Calculations on orthorhombic Pd3Rb2S6Zr [Fmmm, No. 69] with DFT-r2SCAN yield a hole eff. mass (a direction) of 1.3 mₑ and a c-axis hole effective mass of 1.8 mₑ.
With DFT-r2SCAN, we obtain for Mn3Fe3Si2 [R3m] (remark: metallic, and in good metals electrons carry most of the heat) a bulk-to-shear modulus ratio of 3.12, a compressional wave velocity of 5.40 km/s, a shear sound velocity of 2.56 km/s, an average sound velocity of 2.88 km/s, a T_Debye of 375 K and a theoretical minimum κ_L of 1.1 W/(m K).
Calculations on tetragonal Al4Ni3Ru2Ti [P4mm, No. 99] with r²SCAN+rVV10 yield an electronic DOS in a window of about ±0.2 eV centered on the Fermi energy of 0.440 states/eV per atom.
With DFT-r2SCAN, we obtain for monoclinic La5Si2 [C2/c, No. 15] a bulk modulus under hydrostatic loading of 28.6 GPa.
With r²SCAN shifted to the HSE06 gap, we obtain for orthorhombic Cl8Li3Os [C222, No. 21] a static index of refraction (electronic only) of 2.09, an electronic dielectric constant of 4.38, an index of refraction n for 589 nm light of 2.32, a long-wavelength birefringence of 0.174, a birefringence at 589 nm of 0.329 and a threshold energy for direct absorption of 1 per micrometer of 1.52 eV.
With r²SCAN+rVV10 with HSE06 band edges, we obtain for a film of cubic BP (110) on hexagonal PbI2 (0001) [4H polytype] a valence band lineup (film measured from the substrate) of 0.495 eV and a conduction band lineup (film measured from the substrate) of 0.247 eV.
Calculations on rhombohedral Ba3SSn [R3c, No. 161] with DFT-HSE06 yield a computed electronic band gap of 1.04 eV.
With DFT-r2SCAN, we obtain for monoclinic Br5Na2Tl3 [C2/m, No. 12] a static dielectric constant of 12.8.
With DFT-r2SCAN, we obtain for TiTa3Mo2 [P4/mmm] a ρλ product along the least favorable axis of 16.7 ×10⁻¹⁶ Ω m².
Calculations on CuAg7P4 [P-43m] with PET-MAD-S 1.6 (machine-learned potential) yield a bulk elastic modulus of 84 GPa.
Calculations on Ti_i in a-SiO2 (mean over sites) with DFT-HSE06 (remark: this method failed its lab check; a learned potential made the glass; HSE06 spreads holes too much in silica) yield a charge-state transition level (+1/+2) referenced to the VBM of 4.18 eV, a charge-state transition level (+1/+2) under the CBM of 3.32 eV, a charge-state transition level (0/+1) referenced to the VBM of 4.87 eV, a charge-state transition level (0/+1) under the CBM of 2.62 eV, a charge-state transition level (0/+2) referenced to the VBM of 4.52 eV and a charge-state transition level (0/+2) under the CBM of 2.97 eV.
Calculations on R-3m RbNdS2(0001) on R3m MoS2(0001) with r²SCAN+rVV10 yield a separation work of 0.26 J/m2, a shortest distance across the interface of 3.48 Å and an interfacial dipole shift of -2.43 eV.
Calculations on the (111) surface of cubic Laves phase MgZn2 with DFT-r2SCAN yield an E_surf of 0.96 J/m2.
Calculations on tetragonal AuIr2Zr [P4/mmm, No. 123] (+2% uniaxial strain along [001], other dimensions held) with revTPSS yield an electronic DOS in a window of about ±0.2 eV centered on the Fermi energy of 0.793 states/eV per atom and a Fermi velocity averaged over the Fermi surface of 3.226 10⁵ m/s.
Calculations on trigonal AlCNZr3 [P-3m1, No. 164] with DFT-PBEsol yield a bulk elastic modulus of 161 GPa.
With DFT-HSE06, we obtain for cubic Ba2C3Cs2O9 [I2_13, No. 199] a computed direct band gap of 6.42 eV and a computed energy gap including spin-orbit interaction of 6.41 eV.
Calculations on the 193Ir Mössbauer spectrum of Ca8IrGa2 [C2/m] with DFT-r2SCAN yield an isomeric shift of iridium referred to Ir metal of 1.76 mm/s.
Calculations on rhombohedral Al2MgS2Se2 [R-3m, No. 166] with r²SCAN+rVV10 yield a bulk-to-shear modulus ratio of 1.79, a compressional wave velocity of 4.58 km/s, a shear sound velocity of 2.59 km/s, an average sound velocity of 2.88 km/s, a T_Debye of 304 K and a theoretical minimum κ_L of 0.68 W/(m K).
With DFT-r2SCAN, we obtain for rhombohedral Mo5Ta2 [R-3m, No. 166] a stiffness matrix element C11 of 401 GPa, a stiffness matrix element C12 of 175 GPa, a stiffness matrix element C13 of 197 GPa, a stiffness matrix element C33 of 360 GPa, a stiffness matrix element C44 of 133 GPa and a stiffness matrix element C14 of -26.1 GPa.
Calculations on cubic CeCl6CuFr2 [Fm-3m, No. 225] with r²SCAN+U yield a computed direct band gap of 1.56 eV and a computed energy gap including spin-orbit interaction of 1.53 eV.
Calculations on Zr3Fe2Rh [P4/mmm] with DFT-r2SCAN yield a net spin moment of 0.20 μB per atom.
Calculations on hexagonal NbSi2 (10-10) deposited on orthorhombic MgSiN2 (100) with r²SCAN+rVV10 with HSE06 band edges (remark: this method failed a lab check: a barrier's change between two metals on one substrate) yield an n-type Schottky barrier of 2.30 eV and a p-type Schottky barrier of 3.28 eV.
Calculations on orthorhombic Si [Imma, No. 74] with DFT-r2SCAN yield an atomic volume of 20.8 Å³ per atom. In the lab, Si (Fd-3m) shows a volume of 20.02 Å³/atom (diffraction).
With r²SCAN+U+rVV10, we obtain for monoclinic Br6PaTi [C2/m, No. 12] a net spin moment of 0.38 μB per atom.